Computed values

WC run on As1 Au1 Te4 (C2/m, monoclinic), under uniaxial strain of +1.5% in the [100] direction finished: calculated bandgap = 0.00 eV
HSE06 run on Cd1 Cs2 S4 Zr1 (Fddd, orthorhombic) finished: calculated bandgap = 3.95 eV
HSE06 run on KMg3Pd(AsO4)3 (C2/c) finished: calculated bandgap = 3.22 eV
HSE06 run on Mn2Si3O8 (P-4) finished: calculated bandgap = 2.29 eV
HSE06 run on Cr2 Hg2 S6 Ta1 (C2/m, monoclinic) finished: calculated bandgap = 0.00 eV
HSE06 run on AmB4O8 (C2/c) finished: calculated bandgap = 1.86 eV
r2SCAN+rVV10 run on Ba1 Br1 I1 (Pnma, orthorhombic) finished: calculated bandgap = 3.87 eV; vs measured: band gap = 5.58 eV (measured exciton peak)
r2SCAN run on Ag4 Ca3 (R-3, rhombohedral) finished: calculated bandgap = 0.00 eV
PBEsol run on Ag3 Cl5 Fr2 (C2/m, monoclinic) finished: calculated bandgap = 1.92 eV
HSE06 run on Al2 As4 Sr3 (C2/c, monoclinic) finished: calculated bandgap = 1.78 eV
r2SCAN run on Bi1 In6 Mg1 (C2/m, monoclinic) finished: calculated bandgap = 0.00 eV
DD-r2SCANH with spin-orbit coupling run on O7 P2 Sb1 (P21/c, monoclinic) finished: calculated bandgap = 6.08 eV
HSE06 run on La4 Ru1 S1 Se2 (P2/m, monoclinic) finished: calculated bandgap = 0.00 eV
r2SCAN+SOC run on F6 Fr1 Os1 (R-3, rhombohedral) finished: calculated bandgap = 1.78 eV
HSE06 run on Au1 Cu5 Ge1 (Cmmm, orthorhombic) finished: calculated bandgap = 0.00 eV
HSE06 run on Mg1 Pb3 S3 Se1 (R3m, rhombohedral), +3% equibiaxial strain in (0001) finished: calculated bandgap = 1.08 eV
HSE06 run on B2 Mn1 O6 Sn1 (R-3, rhombohedral) finished: calculated bandgap = 4.14 eV
r2SCAN0 run on Ga1 In1 S3 (R3m, rhombohedral) finished: calculated bandgap = 2.10 eV; vs measured: Ga1 In1 S3 (P61): band gap = 2.73 eV (imaging spectroscopic ellipsometry)
HSE06 run on In3 Li3 Ni1 Pt3 Sn1 Ti4 (Cm, monoclinic) finished: calculated bandgap = 0.96 eV
AM05 run on Al1 Ga1 N4 Sc2 (I-4, tetragonal) finished: calculated bandgap = 2.74 eV
GW (G0W0@r2SCAN) run on As2 Ca2 O1 Sr2 (I4/mmm, tetragonal) finished: calculated bandgap = 2.30 eV
r2SCAN run on Ag2 Cd1 S3 Se1 Sn1 (Cm, monoclinic) finished: calculated bandgap = 0.50 eV
r2SCAN run on Al1 Re1 Sn1 (I4mm, tetragonal) finished: calculated bandgap = 0.50 eV
HSE06 run on Cl8 Cr1 Sn2 Tl1 (P-1, triclinic) finished: calculated bandgap = 2.85 eV
LDA (VWN) run on ordered Mg0.5Hg0.5Te (P-4m2, tetragonal) finished: calculated bandgap = 0.43 eV
HSE06 run on Co6 Ge1 Zn5 (P2/m, monoclinic) finished: calculated bandgap = 0.00 eV
r2SCAN run on Sr4Ca11VO16 (I4/mmm) finished: calculated bandgap = 1.76 eV
HSE06 run on Ac1 Cs1 Nb2 O7 (P4/mmm, tetragonal) finished: calculated bandgap = 3.16 eV
HSE06 run on Mg2AgAu5 (Pbam) finished: calculated bandgap = 0.00 eV
HSE06+D3 run on S1 Sb6 Te8 (Cm, monoclinic) finished: calculated bandgap = 0.63 eV
HSEsol run on ordered Zr0.25Hf0.75C (Pmmm, orthorhombic) finished: calculated bandgap = 0.00 eV
HSEsol run on RaN2 (C2/c) finished: calculated bandgap = 0.00 eV